## LiIr intermetallic [P-6m2]
vdW-DF-cx results
atomic volume: 13.3 A^3/atom
experiment: volume 13.36 Å³/atom (diffraction)

## Al3GaSb4 [P-43m]
PET-OMAD-S (machine-learned potential) results
atomic volume: 29.0 A^3/atom

## S2I2 [Aea2]
r2SCAN meta-GGA results
atomic volume: 41.5 A^3/atom

## antifluorite sodium selenide, +0.5% (111) biaxial strain
RPBE results
atomic volume: 28.7 A^3/atom
experiment: unstrained Na2Se (Fm-3m): volume 26.31 Å³/atom (diffraction)

## Ca3Au2Zn4Ga5 intermetallic [Immm]
r2SCAN meta-GGA results
atomic volume: 18.8 A^3/atom

## bcc vanadium
RPBE results
atomic volume: 13.9 A^3/atom
experiment: volume 13.78 Å³/atom (diffraction)

## rubidium lithium bromide (RbLiBr2) [Cmcm]
r2SCAN meta-GGA results
atomic volume: 31.7 A^3/atom
experiment: volume 31.56 Å³/atom (diffraction)

## strontium platinum phosphide (SrPt3P) [I4mm]
r2SCAN meta-GGA results
atomic volume: 18.3 A^3/atom

## strontium nickel rhenium oxide (Sr6Ni2ReO12) [P1]
r2SCAN+U results
atomic volume: 14.4 A^3/atom

## sodium yttrium selenide (NaYSe2) [R-3m], -0.8% (0001) biaxial strain
DFT (PBE) results
atomic volume: 25.9 A^3/atom

## scheelite-type lutetium phosphate
DFT (PBE) results
atomic volume: 10.7 A^3/atom
experiment: LuPO4 (I41/amd): volume 11.45 Å³/atom (diffraction)

## titanium vanadium tungsten nitride (TiV2W3N6) [Imm2]
r2SCAN meta-GGA results
atomic volume: 9.6 A^3/atom

## SrMgPd intermetallic [P4/nmm]
DFT (PBEsol) results
atomic volume: 24.8 A^3/atom

## rocksalt strontium selenide [Fm-3m]
WC results
atomic volume: 29.7 A^3/atom
experiment: volume 30.23 Å³/atom (diffraction)

## tantalum cobalt silicide (Ta3Co4Si2) [Cm]
r2SCAN meta-GGA results
atomic volume: 12.6 A^3/atom

## lanthanum osmium iodide (La2Os2I) [P6_3/mmc]
r2SCAN meta-GGA results
atomic volume: 29.2 A^3/atom

## mercury zinc phosphide (HgZnP) [F-43m]
r2SCAN meta-GGA results
atomic volume: 20.6 A^3/atom

## PbSb2O6-type calcium metaantimonate [P-31m]
DFT (PBEsol) results
atomic volume: 13.4 A^3/atom
experiment: volume 13.27 Å³/atom (294 K, diffraction)

## La2Co2O3Se2 [I4/mmm]
r2SCAN meta-GGA results
atomic volume: 16.9 A^3/atom
experiment: volume 16.84 Å³/atom (300 K, diffraction)

## AsLiMn2S [P4mm]
r2SCAN meta-GGA results
atomic volume: 20.0 A^3/atom

## CsF3Hf2Se3 [P-3]
r2SCAN+rVV10 results
atomic volume: 23.6 A^3/atom

## B6N3PSb2 [P31m]
r2SCAN+SOC results
atomic volume: 10.8 A^3/atom

## rubidium gallium selenide (RbGaSe2) [I-42d]
r2SCAN+rVV10 results
atomic volume: 29.5 A^3/atom

## rubidium telluride (RbTe) [P-62m]
r2SCAN+rVV10 results
atomic volume: 46.6 A^3/atom

## TaMo2CN2 [P3m1]
DFT (PBEsol) results
atomic volume: 10.3 A^3/atom

## K2PtF6 (potassium hexafluoroplatinate(IV)) [P-3m1]
r2SCAN meta-GGA results
atomic volume: 14.7 A^3/atom
experiment: volume 14.81 Å³/atom (diffraction)

## manganese ruthenium bromide (MnRuBr6) [P312]
r2SCAN+U+rVV10 results
atomic volume: 27.5 A^3/atom

## w-aluminum nitride
DFT (PBEsol) results
atomic volume: 10.5 A^3/atom
experiment: volume 10.43 Å³/atom (diffraction)

## ZnO [F-43m]
PET-MAD-S 1.6 (machine-learned potential) results
atomic volume: 11.8 A^3/atom
experiment: ZnO (P63mc): volume 11.80 Å³/atom (diffraction)

## CF6Rb2 [I-42m]
r2SCAN meta-GGA results
atomic volume: 17.8 A^3/atom

## AgAs2NaS4 [P1]
r2SCAN meta-GGA results
atomic volume: 22.1 A^3/atom

## TiVReOs intermetallic [F-43m]
r2SCAN meta-GGA results
atomic volume: 14.2 A^3/atom